Calculated properties

We ran DFT-PBEsol on B1 zinc(II) oxide (remark: without LO-TO splitting) and found that its ω$_{max}$(Γ) is 236 cm-1. In the lab, ZnO (P63mc) shows a highest zone-centre phonon of 551.7 cm⁻¹ (single crystal, 10 K, inelastic neutron scattering).

When Ta$_{6}$GaAl (space group Pm$\bar{3}$) is calculated with PET-OMat-S (machine-learned potential) (remark: without LO-TO splitting), the ω$_{max}$(Γ) is 282 cm-1.

When hexagonal lanthanum(III) oxide (space group P$\bar{3}$m1) (-1.2% biaxial strain parallel to (0001)) is calculated with DFT-PBEsol (remark: without LO-TO splitting), the ω$_{max}$(Γ) is 442 cm-1. Experimentally, unstrained La2O3 (P-3m1) has a highest zone-centre phonon of 408 cm⁻¹ (single crystal, Raman spectroscopy).

We ran PET-MAD-S 1.6 (machine-learned potential) on ScInN$_{2}$ (space group P4/mmm) (remark: without LO-TO splitting) and found that its ω$_{max}$(Γ) is 518 cm-1.

We ran PET-OMAD-S (machine-learned potential) on yttrium diboride (YB$_{2}$) (space group P6/mmm) (cell parameters taken from ScB$_{2}$) (remark: without LO-TO splitting) and found that its ω$_{max}$(Γ) is 804 cm-1.

When aluminium antimonide (AlSb) (space group F$\bar{4}$3m) is calculated with DFT-PBE (remark: without LO-TO splitting), the ω$_{max}$(Γ) is 305 cm-1. In experiments on it, the highest zone-centre phonon is 319 cm⁻¹ (infrared reststrahlen reflectivity).

When ScGaN$_{2}$ (space group P3m1) is calculated with DFT-PBEsol (remark: without LO-TO splitting), the ω$_{max}$(Γ) is 675 cm-1.

We ran DFT-PBEsol on BGaP$_{2}$ (space group R3m) (remark: without LO-TO splitting) and found that its ω$_{max}$(Γ) is 723 cm-1.

When NiTe (space group P63/mmc) (on the lattice of PdTe) is calculated with DFT-PBE (remark: without LO-TO splitting), the ω$_{max}$(Γ) is 104 cm-1.

When CdO (space group Fm-3m) is calculated with DFT-PBEsol (remark: without LO-TO splitting), the ω$_{max}$(Γ) is 259 cm-1. In the lab, it shows a highest zone-centre phonon of 262 cm⁻¹ (rocksalt, infrared measurements).

When cubic indium(III) phosphide (space group F$\bar{4}$3m) (-0.75% [001] uniaxial strain) is calculated with DFT-PBEsol (remark: without LO-TO splitting), the ω$_{max}$(Γ) is 297 cm-1. In the lab, unstrained InP (zinc blende (B3), F-43m) shows a highest zone-centre phonon of 306.9 cm⁻¹ (confocal micro-Raman).

When YPb$_{3}$ (space group Pm$\bar{3}$m) is calculated with DFT-PBEsol (remark: without LO-TO splitting), the ω$_{max}$(Γ) is 124 cm-1.

When AlB$_{2}$N$_{3}$ (space group I$\bar{4}$m2) is calculated with DFT-PBEsol (remark: without LO-TO splitting), the ω$_{max}$(Γ) is 1105 cm-1.

We ran DFT-PBEsol on TaRuSb (space group F-43m) (on the lattice of ZrRuSb) (remark: without LO-TO splitting) and found that its ω$_{max}$(Γ) is 204 cm-1.

When tetragonal BaO2 (space group I4/mmm) (+2.4% biaxial strain in the (001) plane) is calculated with DFT-PBEsol (remark: without LO-TO splitting), the ω$_{max}$(Γ) is 923 cm-1. In the lab, unstrained BaO2 (I4/mmm) shows a highest zone-centre phonon of 843 cm⁻¹ (powder, Raman).

When KZnScSe$_{3}$ (space group P2$_{1}$/m) is calculated with r2SCAN+rVV10 (remark: without LO-TO splitting), the ω$_{max}$(Γ) is 283 cm-1.

We ran r2SCAN+rVV10 on alpha-platinum(IV) oxide (space group P$\bar{3}$m1) (remark: without LO-TO splitting) and found that its ω$_{max}$(Γ) is 578 cm-1. Experiment gives PtO2 (P-3m1) a highest zone-centre phonon of 560 cm⁻¹ (α, Eg, highest of Raman-active modes only, Raman scattering).

When α-titanium (space group P6$_{3}$/mmc) (+1.6% (0001) biaxial strain, out-of-plane dimension fixed) is calculated with MEAM (force field) (remark: without LO-TO splitting), the ω$_{max}$(Γ) is 245 cm-1.

When LiGa$_{3}$ (space group Pm$\bar{3}$m) is calculated with PET-OMAD-S (machine-learned potential) (remark: without LO-TO splitting), the ω$_{max}$(Γ) is 329 cm-1.

When HgZn$_{3}$S$_{4}$ (space group I$\bar{4}$2m) is calculated with DFT-r2SCAN (remark: without LO-TO splitting), the ω$_{max}$(Γ) is 331 cm-1.

We ran DFT-PBE on cubic double perovskite Sr$_{2}$AlSbO$_{6}$ (+2.25% [110] uniaxial strain) (remark: without LO-TO splitting) and found that its ω$_{max}$(Γ) is 767 cm-1.

When AlB2-type niobium diboride is calculated with MACE-MPA-0 (machine-learned potential) (remark: without LO-TO splitting), the ω$_{max}$(Γ) is 758 cm-1.

When B$_{2}$NP (space group P3m1) is calculated with PET-OMat-S (machine-learned potential) (remark: without LO-TO splitting), the ω$_{max}$(Γ) is 959 cm-1.

We ran DFT-PBEsol on zinc-blende gallium(III) nitride (space group F$\bar{4}$3m) (remark: without LO-TO splitting) and found that its ω$_{max}$(Γ) is 534 cm-1. Measurements on GaN (F-43m) find a highest zone-centre phonon of 552 cm⁻¹.